Calculated properties

crystal & symmetry & system & observed & theory & remark & result \\
\hline
CuLaMg & P4/nmm, #129 & - & - & GGA-PBEsol & - & calculated bandgap energy 0.0 eV \\
rhombohedral perovskite LaCrO3 & - & - & - & r²SCAN+U & - & average linear coefficient of thermal expansion (CTE) at 1000 K 9.5 ppm/K \\
ScF3 & Pm-3m & (110) surface, ending in half a plane of F over ScF, from the bulk band edges & - & r²SCAN & - & conduction band minimum below the vacuum level 4.8 eV \\
BaRhSn2 & Cmcm & - & - & r²SCAN & - & real part of the dielectric function at 633 nm 2.0; imaginary relative permittivity (2nk) at 633 nm 8.9 \\
MgTe & - & slab model of the (010) surface, about 14 Å thick & - & GGA-PBEsol & - & E$_{vac}$ − E$_{VBM}$ 5.8 eV \\
In$_{3}$PtY$_{4}$ & P4/mmm, #123 & - & - & r²SCAN & - & real part of the dielectric function at 633 nm 0.72; imaginary relative permittivity (2nk) at 633 nm 18 \\
wurtzite AlN & - & nitrogen–aluminum divacancy (V$_{N}$–V$_{Al}$) & - & HSE & another spin is within 0.1 eV & net magnetic moment of the defect with charge +3 1 μ_B; net magnetic moment of the defect with charge +2 0 μ_B \\
NiAgYF$_{6}$ & P$\bar{3}$1c, #163 & - & - & r²SCAN+U & - & enthalpy of formation -2.9 eV atom⁻¹ \\
Np$_{3}$YLi$_{4}$Se$_{8}$ & R$\bar{3}$m, #166 & - & - & r²SCAN & - & electron effective mass for density of states calculations 0.39 mₑ; conduction band effective density of states N$_{c}$ at 300 K 6e+18 cm⁻³; spacing of the two lowest conduction bands in the spin channel of the CBM 0.02 eV; ΔE from CBM to opposite-spin CBM 0.43 eV; effective mass (holes) 1.5 mₑ; m*$_{DOS}$,h 2.5 mₑ \\
CaSr$_{2}$BaSb$_{2}$O & I4mm, #107 & - & - & HSE & - & calculated minimum direct band gap 1.48 eV; calculated band gap in the presence of spin-orbit coupling 1.27 eV; calculated spin-orbit-corrected direct band-gap energy 1.27 eV \\
antiperovskite InCe$_{3}$C & - & - & volume = 26.87 Å³/atom (diffraction) & r²SCAN & - & volume 26 Å³ per atom \\
CrInCl$_{6}$ & C2, #5 & - & - & r²SCAN+U+rVV10 & - & elastic constant C$_{44}$ 5.6 GPa; elastic constant C$_{55}$ 5.9 GPa; elastic constant C$_{66}$ 17.7 GPa; elastic constant C$_{15}$ 0.4 GPa; elastic constant C$_{25}$ -1.0 GPa; elastic constant C$_{35}$ -0.5 GPa \\